Computed values

r²SCAN run on hexagonal Sc4P3Te (P63/mmc) finished: V/N = 20.3 Å³ per atom
GGA-PBEsol run on trigonal GaBP2 (P3m1) finished: V/N = 15.6 Å³ per atom
r2SCAN+rVV10 run on NaSn5Br12 (C2/m) finished: V/N = 32.7 Å³ per atom
GGA-PBEsol run on cubic Mg4Mn4WCr3Mo4 (P-43m) (remark: doubtful) finished: V/N = 14.0 Å³ per atom
GGA-PBEsol run on orthorhombic HgMnS2 (Pmc21) (remark: not the ground state) finished: V/N = 23.0 Å³ per atom
PET-OMat-S+D3(BJ) (machine-learned potential) run on tetragonal HgAgCuSiS4 (I-4) finished: V/N = 20.3 Å³ per atom
GGA-PBEsol run on monoclinic Ni2Pd3 (C2/c), spin-polarized, FM finished: V/N = 13.1 Å³ per atom
MACE-MPA-0+D3(BJ) (machine-learned potential) run on NbCl5 (P63/mmc) finished: V/N = 32.4 Å³ per atom [measured: NbCl5 (C2/m): volume = 26.88 Å³/atom (diffraction)]
r2SCAN+rVV10 run on rhombohedral Ga2Co3 (R-3m) finished: V/N = 11.5 Å³ per atom
r²SCAN run on rhombohedral Cu6Pd (R-3m) finished: V/N = 12.0 Å³ per atom
MACE-MPA-0 (machine-learned potential) run on tetragonal LaCaBa10 (I4/mmm) finished: V/N = 57.5 Å³ per atom
r²SCAN run on Sr3RuO5 (P4/mbm) finished: V/N = 14.6 Å³ per atom
r2SCAN+U run on LuV0.25Rh0.75O3 (Pnma), statistically disordered mixed crystal finished: V/N = 11.0 Å³ per atom
r2SCAN+rVV10 run on Ga2Se (P-3m1) finished: V/N = 20.4 Å³ per atom
MACE-MPA-0 (machine-learned potential) run on tetragonal Cu3Ni3Co (I4mm) finished: V/N = 11.4 Å³ per atom
r²SCAN run on W2B (I4/mcm) finished: V/N = 12.3 Å³ per atom [measured: volume = 12.26 Å³/atom (diffraction)]